Computed values

With PBEsol, we obtain for Zr2RuC (P63/mmc) a bulk modulus of 189 GPa.
With r2SCAN, we obtain for Ga₃Gd (#221) a bulk modulus of 72 GPa.
With r²SCAN+rVV10, we obtain for NaO2 (Pnnm) a bulk modulus of 38 GPa.
With r²SCAN+U, we obtain for AlCoO₃ (#161) a bulk modulus of 263 GPa.
With LDA, we obtain for Ca₂SeTe (#123) a bulk modulus of 49 GPa.
With MACE-MPA-0 (machine-learned potential), we obtain for Ba2TiO4 (I4/mmm) a bulk modulus of 107 GPa.
Calculations on GeHf₂S₂Si (#115) with PET-OMAD-S (machine-learned potential) yield a bulk modulus of 134 GPa.
With PBEsol, we obtain for Al2PAs (I-42d) a bulk modulus of 79 GPa.
With r²SCAN+rVV10, we obtain for cadmium cyanamide (#166) a bulk modulus of 103 GPa.
With PBE, we obtain for Bi₂BrO₄Tb (#123) a bulk modulus of 65 GPa.
With r2SCAN, we obtain for ε-Au₃In a bulk modulus of 125 GPa.
With PET-OMAD-S (machine-learned potential), we obtain for B1 rubidium bromide (4.5 GPa) a bulk modulus of 35 GPa. In the lab, RbBr (Fm-3m) at ambient pressure shows a bulk modulus of 13.8 GPa.